Simulation summary

CaBiO₅P in P-1 by r2SCAN meta-GGA => electron effective mass m* 1.70 m₀
TiRb₂BrCl₅ in I4mm by PET-OMAD-S (machine-learned potential) => modulus of rigidity (Hill average) 7.29 GPa, E_VRH 18.29 GPa, largest normal-mode wavenumber at the simulation cell's Brillouin-zone center 328.3 1/cm, enthalpy of mixing ΔH_mix from the Fm-3m end members Rb₂TiBr₆ and Rb₂TiCl₆ 1.598 meV per atom, Poisson's ratio (Voigt–Reuss–Hill average) 0.255, longitudinal wave speed c_L in a polycrystal 2.650 km s⁻¹
AgCrTaS4 in Imma by r2SCAN meta-GGA => Ag-4d N(E_F) per eV per Ag atom 0.034, Cr-3d N(E_F) per eV per Cr atom 0.46, Ta-5d N(E_F) per eV per Ta atom 1.39, S-3p N(E_F) per eV per S atom 0.099
Mn₄(C₂O₄)(PO₄)₂·2H₂O in P2₁/c by r2SCAN+U+rVV10 shifted to the HSE06 gap => index of refraction for b-polarized light (589 nm) 1.59, refractive index for 589 nm light polarised at an angle of 32° to the a-axis 1.63, n at 589 nm along the indicatrix axis 58° from the crystallographic c axis 1.70
Zr₆N in P-31m, uniaxial strain ε = +1% along [11-20] by SevenNet-0 (machine-learned potential) => average volume per atom 21.3 Å3/atom
C₃H₉ISn in P2₁/m by rVV10 => unit-cell parameter a 6.638 Å, cell parameter along the b axis 8.163 Å, lattice constant c 6.822 Å, crystal density 2.614 g/cm3, average distance from each atom to its closest neighbor 1.297 Å, conventional unit cell angle β 92.31 degrees
SnHfNa₂Se₄ in P2/m by r2SCAN+rVV10 => wavelength of the dip in reflectivity 450 nm, reflectivity at the bottom of the spectral dip 24 %
Bi₂Sn₂Au₃ in C2/m by r2SCAN+rVV10 => interband part of Im ε(ω) at a photon energy of 0.5 eV 68, interband part of Im ε(ω) at a photon energy of 0.75 eV 47, interband part of Im ε(ω) at a photon energy of 1 eV 42, interband part of Im ε(ω) at a photon energy of 1.25 eV 43, interband part of Im ε(ω) at a photon energy of 1.5 eV 38, interband part of Im ε(ω) at a photon energy of 2 eV 25
titanium niobate in Cm by r2SCAN meta-GGA (remark: has imaginary modes) => electronic part of the relative permittivity (ε_el) 5.30, refractive index 2.30, birefringence Δn 0.090, electronic zero-frequency reflectivity R(0) 0.155, optical polarizability 18.8 Å³ per formula unit, ω_LO,max 1037 1/cm; vs experiment: TiNb2O7 (alloy, C2/m): refractive index = 2.37 (at 589 nm, spectroscopic ellipsometry)
Al₃AsSe₃ in Cm by HSE06 hybrid DFT => computed E_g 1.98 eV
GaSb₄P₂As₃ in Imm2 by vdW-DF-cx => density of states N(E) averaged over approximately E_F ± 0.2 eV 0.327 states/eV per atom
GdCs₃Sb₂O₆ in P-3m1 by r2SCAN meta-GGA => single-axis rms displacement u_rms (Cs, 0 K) 0.044 Å, single-axis rms displacement u_rms (Gd, 0 K) 0.033 Å, single-axis rms displacement u_rms (Sb, 0 K) 0.035 Å, single-axis rms displacement u_rms (O, 0 K) 0.067 Å
Cu₂SiSe₂S in Cmc2₁ by r2SCAN meta-GGA => rms displacement of Se along the a axis at 298 K 0.088 Å, √⟨u_b²⟩ of Se at 298 K 0.097 Å, rms thermal displacement of Se atoms parallel to c at 298 K 0.096 Å, rms displacement of S along the a axis at 298 K 0.099 Å, √⟨u_b²⟩ of S at 298 K 0.085 Å, rms thermal displacement of S atoms parallel to c at 298 K 0.084 Å
SnGa₇Sr₂ in P-4m2 by r2SCAN meta-GGA => ħω_p 5.58 eV, RMS Fermi velocity 10.9 ×10⁵ m/s, ρ·λ 18.4 ×10⁻¹⁶ Ω m², minimum plasma energy ħω_p 2.44 eV, highest plasma frequency ω_p in any direction 6.61 eV, ρλ product along the best axis 13.5 ×10⁻¹⁶ Ω m²
BiAgCa₂S₄ in Fmm2 by r2SCAN meta-GGA => formation energy per atom -1.38 eV per atom
MnAg₄Ge₂S₇ in Cc by r2SCAN meta-GGA => average on-site force constant of Ag 45 N/m, average on-site force constant of Mn 99 N/m, average on-site force constant of Ge 238 N/m, average on-site force constant of S 136 N/m
Cs3Tl2PuO6 in C2/m by r2SCAN+U => formation energy per atom -1.76 eV per atom
spinel magnesium orthogermanate, oxygen monovacancy (VO) by r2SCAN with HSE06 band edges (remark: further charges may be stable) => zero-phonon line for electron capture in charge state +1 2.67 eV
indium(II) selenide in I4/mmm by HSE06 + SOC => carrier concentration n = p in the undoped material at 300 K 1e+18 cm⁻³, carrier concentration n = p in the undoped material at 600 K 1e+19 cm⁻³, carrier concentration n = p in the undoped material at 900 K 3.2e+19 cm⁻³
GaSc₂Fe₃O₉ in P-3c1, (10-10) surface by r2SCAN+U => γ_surf 1.18 J/m²
Sr2Mg3Au6 in R-3c by r2SCAN meta-GGA => Sr-4d N(E_F) per eV per Sr atom 0.46, Au-5d N(E_F) per eV per Au atom 0.041
FeSrF₄ in I4/mcm by r2SCAN+U shifted to the HSE06 gap => absorption threshold for vertical transitions at α = 1 μm⁻¹ 5.32 eV, computed excess of the optical onset over the energy gap 0.94 eV, absorption threshold for vertical transitions at α = 10 μm⁻¹ 6.61 eV, direct-transition absorption coefficient α(589 nm) 0.00 per μm, ideal solar cell efficiency for a 0.5 μm thick absorber with direct absorption only 0.0 %
C14H26CoO6 in P-1 by HSE06 hybrid DFT => computed E_g 3.85 eV
Zr2Co in I4/mcm by r2SCANh => formation energy per atom -0.13 eV per atom; vs experiment: formation enthalpy = -79.19 kJ/mol (298 K, direct synthesis calorimetry)
Ga₂Ni₂Y in I4/mmm by r2SCAN meta-GGA => interband part of Im ε(ω) at a photon energy of 3 eV 10, interband part of Im ε(ω) at a photon energy of 5 eV 6.7
Cu2ZnSnS4 in I-42m, Ag substituting for Cu, 1 in 10 by HSE06 hybrid DFT (remark: doubtful: it includes the strain energy of another functional's geometry) => substitution energy 0.52 eV
cobalt phosphoselenide in P2₁3, (0 0 1) surface, 13.8 Å thick film by HSE06 hybrid DFT => surface electron affinity (EA) 4.51 eV
Na₈I₃Br₄ in C2/m by r2SCAN+rVV10 => I-5p N(E_F) per eV per I atom 0.024, Br-4p N(E_F) per eV per Br atom 0.012
Zn₃LaP₃ in P6₃/m by r2SCAN meta-GGA => energy spacing of the two uppermost valence bands 0.42 eV
Rb3Tl2I5 in C2/m, Tl on Rb's site, site 4i at 0.2 0 0.8, in the growth that favours it most by r2SCAN+rVV10 with HSE06 band edges (remark: further charges may be stable) => defect formation energy at mid-gap 0.00 eV
ZnAuSrBa in F-43m by r2SCAN meta-GGA => interband part of Im ε(ω) at a photon energy of 3 eV 2.8, interband part of Im ε(ω) at a photon energy of 5 eV 4.0
magnesium selenate in Cmcm, 300 K by r2SCAN meta-GGA => κ_L along a in a single 100 nm grain 8.0 W/(m K), lattice thermal conductivity κ_L of an individual 100 nm crystallite along the b axis 5.3 W/(m K), intragrain lattice thermal conductivity along c for a grain size of 100 nm 5.7 W/(m K)